* alpha-vanadia (space group Pmmn), H$_{\mathrm{i}}$: r2SCAN+rVV10 with HSE06 band edges ε(0/1+) − E$_v$ 2.45 eV, E$_c$ − ε(0/1+) 0.81 eV
* FeTiTaO$_6$ (space group P4$_2$nm): r2SCAN+U volume per atom 10.9 Å^3/atom
* Sc$_6$RuCu$_5$ (space group Cmmm): r²SCAN Sc–Cu nearest-neighbor distance 2.74 Å, Sc–Ru nearest-neighbor distance 2.77 Å
* clinopyroxene LiCrGe$_2$O$_6$ (space group P2$_1$/c): r2SCAN+D4 spin magnetic moment μ$_S$ on the chromium atom 2.36 μ_B [experimental value: ordered moment 2.33 μB (for Cr)]
* Ti$_4$TaCrB$_4$ (space group P3m1): HISS net magnetic moment μ 0.31 μ_B/atom
* Pt$_6$ZnSb (space group Fm$\bar{3}$m): r²SCAN D$_{calc}$ 18.02 g cm⁻³, E$_{coh}$ per atom 5.05 eV/atom, density of states at the Fermi level 0.60 per eV per atom
* Sc$_2$HfGa$_9$ (space group P4/mmm): r²SCAN number of 3d electrons per scandium atom in filled states 2.1, Sc 3d-band center vs. E$_F$ (occupied states) -2.36 eV, number of 5d electrons per hafnium atom in filled states 3.3, Hf 5d-band center vs. E$_F$ (occupied states) -3.03 eV, number of 4s electrons per gallium atom in filled states 1.1, Ga 4s-band center vs. E$_F$ (occupied states) -6.56 eV
* LaAlSe$_2$ (space group Pmn2$_1$): HSE lowest Γ-point phonon frequency excluding acoustic modes (imaginary reported as negative) 62.55 1/cm
* monoclinic ZrO2 (space group P21/c), N on O's site next to Sc on Zr's site: HSE pair binding energy (N$_{\mathrm{O}}$[2+] + Sc$_{\mathrm{Zr}}$[1−] ⇌ (N$_{\mathrm{O}}$-Sc$_{\mathrm{Zr}}$)[1+], positive means attraction) 0.69 eV, pair binding energy (N$_{\mathrm{O}}$[1−] + Sc$_{\mathrm{Zr}}$[1−] ⇌ (N$_{\mathrm{O}}$-Sc$_{\mathrm{Zr}}$)[2−], positive means attraction) -0.31 eV
* γ-sodium aluminum dioxide: r²SCAN energy offset between the first and second valence bands 0.32 eV
* orthorhombic cadmium diphosphide: r²SCAN electron-phonon contribution to the band gap temperature coefficient at 300 K (fixed lattice) -0.44 meV/K, electron-phonon zero-point renormalization of the band gap (fixed lattice) -75 meV, phonon-induced band gap shift at 300 K (fixed lattice, including zero-point motion) -168 meV
* Tl4I3F (space group Immm): r2SCAN+rVV10 electron effective mass for density of states calculations 0.28 m_e, effective density of states at the conduction band edge at 300 K 3.8e+18 per cm³, CB1–CB2 separation 0.69 eV, hole mass 0.48 m_e, m$_{dh}$* 0.52 m_e, valence-band effective DOS at 300 K 9.4e+18 per cm³